Calculated properties

Within r²SCAN + spin-orbit coupling, Cu3 O1 P1 Se3 (Cm) (remark: The undoped crystal's own electrons and holes change the coefficient by 10 μV/K or more up to 10¹⁸ per cm³ at 600 K and up to 10¹⁹ at 900 K, and the second set's often at heavier doping and lower temperature too. Those values, of which some even have their sign reversed, hang on the gap, and on giving electrons and holes the same relaxation time. r2SCAN usually makes a gap too narrow. HSE06 gives these bands a gap of 1.28 eV) is found to have a undoped Seebeck coefficient with scattering by density of states (300 K) of -742 μV/K, a undoped Seebeck coefficient with scattering by density of states (600 K) of -389 μV/K and a undoped Seebeck coefficient with scattering by density of states (900 K) of -252 μV/K.

Ag2AuZn (I4/mmm) was studied in DFT (r2SCAN), where its states at Fermi level with spin-orbit coupling equals 0.27 per eV per atom.

Ga1 Hf2 N1 (P6₃/mmc) was studied in DFT (r2SCAN), where its resistivity rise at 300 K equals 0.38 % per K, its resistivity at 77 K equals 3.6 μΩ cm, its resistivity of 8nm wire along best of three axes at 300 K equals 36 μΩ cm, its current weighted mean free path at 300 K equals 7.7 nm, its Drude lifetime at 300 K equals 11 fs and its electronic thermal conductivity by Wiedemann Franz at 300 K equals 33 W/(m K).

C₁₃H₁₁NO₅S (P1̄) was studied in r²SCAN+rVV10, where its quadrupole coupling size (S) equals 33.2 MHz and its highest NQR line (S) equals 19.0 MHz.

Al1 Cd1 Sb1 Te1 (R3m) was studied in derived from first-order quasi-harmonic phonons in HSE06 (with r²SCAN's k-mesh correction), where its mismatch between 17 × 10⁻⁶/K and the mean linear thermal expansion at 300 K by HSE06 equals 11.55 10⁻⁶/K.

Within r²SCAN + spin-orbit coupling, N2 O1 Ta1 Y1 (P1) is found to have a r2SCAN gap with the coupling of 2.15 eV. In experiments on N2 O1 Ta1 Y1 (alloy, Pnma), the band gap is 2.1 eV (diffuse reflectance).

Ba2Pd3PtIn4 (P-4m2) was studied in DFT (r2SCAN), where its mean Bader charge (Ba) equals 1.30 e, its mean Bader charge (Pd) equals -0.90 e, its mean Bader charge (Pt) equals -1.14 e and its mean Bader charge (In) equals 0.31 e.

Within DFT (r2SCAN), YMnCoB2 (I-4m2) is found to have a plasma frequency of 3.96 eV, a rms Fermi velocity of 4.59 ×10⁵ m/s, a resistivity times mean free path of 15.2 ×10⁻¹⁶ Ω m² and a spin polarisation of current of 36 %.

Cu_Be in wurtzite BeO (growth conditions most conducive to defect formation) was studied in r²SCAN with HSE06 band edges, where its formation energy with Fermi level in mid gap equals 1.35 eV.

Within r²SCAN+rVV10, Co3 Ir1 Te8 (C2/m) is found to have a permittivity at 633 nm (ε1) of 3.3 and a permittivity at 633 nm (ε2) of 20.

GaAlO3 (R32) was studied in DFT (r2SCAN), where its band edge's slope at 300 K (conduction edge at a fixed lattice) equals -0.26 meV/K, its band edge's zero point shift (conduction edge at a fixed lattice) equals -212 meV and its band edge's shift at 300 K (conduction edge at a fixed lattice) equals -247 meV.

Ag4 Pr3 Sn4 (Immm) was studied in DFT (r2SCAN), where its elastic constant (C44) equals 39.7 GPa, its elastic constant (C55) equals 40.1 GPa and its elastic constant (C66) equals 57.8 GPa.

Within DFT (r2SCAN), Ir1 O6 Pt1 Zn1 (P3̄1c) (remark: may be too low, without LO-TO splitting) is found to have a highest phonon frequency of 677 cm-1.

Within r²SCAN+rVV10, C2H7NO3S (P21/c) is found to have an elastic constant (C46) of 0.0 GPa.

Within DFT (r2SCAN), Ga1 Pr2 (Pnma) is found to have a mean Bader basin volume (Pr) of 26.5 Å³ and a mean Bader basin volume (Ga) of 33.8 Å³.

Within DFT (r2SCAN), PdGa5 on AlAs(110) is found to have an interface energy of 0.70 J/m².

A (102) slab of Mg1 Th1 (P4/nmm) was studied in DFT (PBEsol), where its surface energy equals 1.03 J/m2.

Within r²SCAN+rVV10 with HSE06 band edges, N_O in O3 Pd1 Se1 (C2/m) (Wyckoff 4i, x = 0.11, y = 0, z = 0.87, at equilibrium with the decomposition phases) is found to have a formation energy with Fermi level at valence band top (charge 0) of 2.62 eV and a formation energy with Fermi level at valence band top (charge -1) of 4.42 eV.

Within DFT (LDA), As2 B2 Ga1 Sb1 (Imm2) is found to have a density of states within about 0.2 eV of the Fermi level of 0.101 states/eV per atom.

a ZrN (100) contact to ferroelectric orthorhombic ZrO₂ (100) was studied in r²SCAN+rVV10 with HSE06 band edges (remark: this method failed a lab check: a barrier's change between two metals on one substrate), where its electron barrier equals 0.96 eV and its hole barrier equals 4.54 eV.

Within BLYP, Mn1 P1 Se3 (R3̄) (remark: it relaxed far from the starting structure) is found to have a spin moment of Mn of 4.26 μB. As measured, it has an ordered moment of 3.6 μB (for Mn, 1.5 K, neutron powder diffraction).

A (112) slab of Ir3 Rh1 (I4/mmm) (Ir3 Rh1-terminated, with Ir3 Rh1 beneath) was studied in DFT (r2SCAN), where its outer atoms move out from slab middle (Ir) equals -0.06 Å and its outer atoms move out from slab middle (Rh) equals -0.03 Å.

Within DFT (r2SCAN), Rh6 Si1 Sn3 Sr1 (P6̄m2) is found to have a mean Bader basin volume (Sr) of 17.4 Å³, a mean Bader basin volume (Rh) of 18.2 Å³, a mean Bader basin volume (Sn) of 18.5 Å³ and a mean Bader basin volume (Si) of 9.8 Å³.

Co3 F4 O2 (P2₁/c) (start: r²SCAN) was studied in spin-polarised G₀W₀@r²SCAN (with PBEsol+U's spin-orbit coupling added), where its splitting of the conduction edge between the spins by G0W0 from r2SCAN with spin-orbit coupling equals 0.00 eV and its margin from the conduction edge up to the lowest empty d level by G0W0 from r2SCAN with spin-orbit coupling equals 0.00 eV.

Within DFT (r2SCAN), the interface between Pb and Cd₂SeTe (110) is found to have an interface energy of 0.30 J/m².

Within DFT (PBEsol), Mg2 Pb3 Se4 Te1 (Imm2) is found to have a mean electron mass of 0.54 m_e.

Within PET-OMat-S (machine-learned potential), C1 N3 Nb3 Ta1 (P4mm) is found to have a bulk modulus of 299 GPa.

K2NdTmS4 (P2/m) was studied in r²SCAN+rVV10 shifted to the HSE06 gap, where its refractive index at long wavelengths equals 2.17, its electronic permittivity equals 4.69, its refractive index at 589 nm equals 2.27, its birefringence at long wavelengths equals 0.114, its birefringence at 589 nm equals 0.145 and its Abbe number equals 15.

CuCd2GaTe4 (I-42m) (at 300 K) was studied in r²SCAN+rVV10, where its frequency below which heat is carried (50%) equals 27 cm-1 and its frequency below which heat is carried (90%) equals 72 cm-1.

Within DFT (r2SCAN), NiAs-type MnSb (P63/mmc) is found to have an interband ε2 (0.5 eV) of 83, an interband ε2 (0.75 eV) of 46, an interband ε2 (1 eV) of 29, an interband ε2 (1.25 eV) of 22, an interband ε2 (1.5 eV) of 18 and an interband ε2 (2 eV) of 13.

Ir1 Rh1 Sr6 (Amm2) was studied in r²SCAN+rVV10, where its permittivity at 633 nm (ε1) equals -2.8 and its permittivity at 633 nm (ε2) equals 13.

Al1 Ga2 Sr2 (C2/m) was studied in DFT (r2SCAN), where its mean Bader charge (Sr) equals 1.33 e, its mean Bader charge (Ga) equals -1.52 e and its mean Bader charge (Al) equals 0.38 e.